Computed values

1. orthorhombic Ba₅Si₂N₆ [P2₁2₁2₁], Al_Si defect, Wyckoff 4a, (x, y, z) = (0.19, 0.38, 0.15), μi fixed by the compound's decomposition products: r2SCAN with HSE06 band edges formation energy with Fermi level in mid gap 0.45 eV
2. K2AlP2S7 [C2/m]: r2SCAN with spin–orbit coupling r2SCAN gap with the coupling 2.55 eV
3. Pm-3m PrMg(100) on Fm-3m SrO(100): r2SCAN+rVV10 (remark: this method failed a lab check: work of separation) work of separation 0.826 J/m²
4. trigonal PbCe₂At₂ [P3̄m1]: r2SCAN+rVV10 mean electron mass 0.48 m_e
5. amorphous Zn52In33Si15 oxide: r2SCAN+rVV10 (remark: a learned potential made the glass) density 5.57 g/cm³
6. monoclinic Sn₄Ca₃SrO₁₂ [Pm]: DFT (r2SCAN) mean Bader charge (Sr) 1.61 e, mean Bader charge (Ca) 1.61 e, mean Bader charge (Sn) 2.57 e, mean Bader charge (O) -1.39 e
7. cubic HgGd₂S₄ [Fd3̄m]: DFT (r2SCAN) energy of formation -1.72 eV/atom
8. hexagonal Ti₄C₂SbAs [P6̄m2]: DFT (r2SCAN) field gradient Vzz (As) -10.1 ×10²¹ V/m², field gradient's asymmetry (As) 0.00, quadrupole coupling size (As) 75.6 MHz, highest NQR line (As) 37.8 MHz
9. CrXeF6 [P21/c]: r2SCAN+U+rVV10 elastic constant (C11) 25.5 GPa, elastic constant (C12) 7.6 GPa, elastic constant (C13) 9.8 GPa, elastic constant (C22) 75.2 GPa, elastic constant (C23) 6.4 GPa, elastic constant (C33) 23.8 GPa
10. orthorhombic ZnLa₃O [Imma]: r2SCAN+rVV10 absorption of a small sphere in water (400 to 700 nm) 23 μm²/μm³, absorption of a small sphere in water (700 to 1350 nm) 5.0 μm²/μm³
11. cubic IrV₂Ti [F4̄3m]: vdW-DF-C09 volume 13.7 Å³/atom
12. orthorhombic SnInIrCa [Cmc2₁], at 2 gigapascals: DFT (r2SCAN) volume 21.8 Å³/atom
13. Sc2Cr4Ga3N3 [C2/c]: r2SCAN shifted to the HSE06 gap refractive index at 589 nm (perpendicular to the ab plane) 3.06, refractive index at 589 nm (along b) 3.85, refractive index at 589 nm (along a) 4.12
14. Mg2ScNbO6 [R3]: DFT (r2SCAN) (remark: signs depend on the cell's orientation) piezoelectric strain coefficient (d11) -0.2 pC/N, piezoelectric strain coefficient (d14) 2.8 pC/N, piezoelectric strain coefficient (d15) 12.6 pC/N, piezoelectric strain coefficient (d22) 3.4 pC/N, piezoelectric strain coefficient (d31) -0.7 pC/N, piezoelectric strain coefficient (d33) 2.1 pC/N
15. hexagonal Al₃Ta₂Hf₂ [P6/mmm]: hybrid DFT (HSE06) calculated band gap 0.00 eV
16. tetragonal Ca₂Ba₂As₂O [I4/mmm]: HSE06 with spin–orbit coupling undoped conductivity over relaxation time (a, 600 K) 0.00036 ×10¹⁸ per Ω m s, undoped conductivity over relaxation time (a, 900 K) 0.015 ×10¹⁸ per Ω m s, undoped conductivity over relaxation time (c, 600 K) 5.3e-05 ×10¹⁸ per Ω m s, undoped conductivity over relaxation time (c, 900 K) 0.0020 ×10¹⁸ per Ω m s
17. C9H12N2O6 [P1]: r2SCAN+rVV10 energy above hull 202 meV/atom, cohesive energy 4.77 eV/atom, density 1.71 g/cm³
18. SnSe, sheet: SG4 ionization energy 3.98 eV
19. cubic Co₃TiH [Pm3̄m]: DFT (r2SCAN) unscreened plasma energy of free electrons 3.60 eV, lowest plasmon 14.05 eV, sunlight absorbed by an opaque piece 39 %, daylight through a 10 nm film 7 %, mean interband ε2 from 800 to 2500 nm 15
20. cubic AuSrBaP [F4̄3m], electrons as charge carriers: HSE06 with spin–orbit coupling Seebeck coefficient at 900 K (doping 1e+18 per cm³) -470 μV/K, Seebeck coefficient at 900 K (doping 1e+19 per cm³) -427 μV/K, Seebeck coefficient at 900 K (doping 1e+20 per cm³) -238 μV/K, Seebeck coefficient at 900 K (doping 1e+21 per cm³) -90 μV/K
21. LaB₆(111) (Pm3̄m) deposited on Si₃N₄(101̄0) (P6₃/m): r2SCAN+rVV10 (remark: this method failed a lab check: work of separation) work of separation 1.82 J/m²
22. Rb2NaMnF6 [I4/mmm], (100) surface, 8.8 Å film: DFT (PBEsol) surface ionization energy 4.78 eV
23. orthorhombic GaAu₄ [Cmmm]: DFT (r2SCAN) states at the Fermi level per eV per atom of its element (Au 5d) 0.11, states at the Fermi level per eV per atom of its element (Ga 4s) 0.090, states at the Fermi level per eV per atom of its element (Ga 4p) 0.43
24. triclinic C₁₂H₁₅ClN₂OS [P1̄]: r2SCAN+rVV10 shifted to the HSE06 gap refractive index at 589 nm (at 42° from c) 1.66, refractive index at 589 nm (at 27° from a) 1.72, refractive index at 589 nm (at 15° from b) 1.89
25. rhombohedral In₄Te₂SeS [R3m]: B1WC calculated smallest direct gap 0.796 eV
26. monoclinic V₃LaO₉ [P2₁/m]: DFT (r2SCAN) rms displacement along one axis at 298 K (La) 0.096 Å, rms displacement along one axis at 298 K (V) 0.083 Å, rms displacement along one axis at 298 K (O) 0.112 Å
27. tetragonal RuTiZr [P4/nmm]: DFT (r2SCAN) resistivity times mean free path along worst axis 25.1 ×10⁻¹⁶ Ω m²
28. rhombohedral Ir₁₂BaB₆ [R3̄m]: DFT (r2SCAN) energy of formation -0.26 eV/atom
29. antiperovskite Ca3SnO [Pm-3m]: WC volume 21.8 Å³/atom; vs measured: volume = 22.59 Å³/atom (diffraction)
30. trigonal rubidium indium molybdate (RbInMo₂O₈) [P3̄m1]: DFT-LDA volume 17.4 Å³/atom; vs measured: volume = 18.62 Å³/atom (diffraction)
31. trigonal Zn₂EuP₂ [P3̄m1]: BLYP volume 21.3 Å³/atom
32. Zn3Te2Se [Cc]: r2SCAN+rVV10 energy above hull 13 meV/atom, cohesive energy 2.75 eV/atom, density 5.62 g/cm³, formation energy with spin-orbit coupling -0.612 eV/atom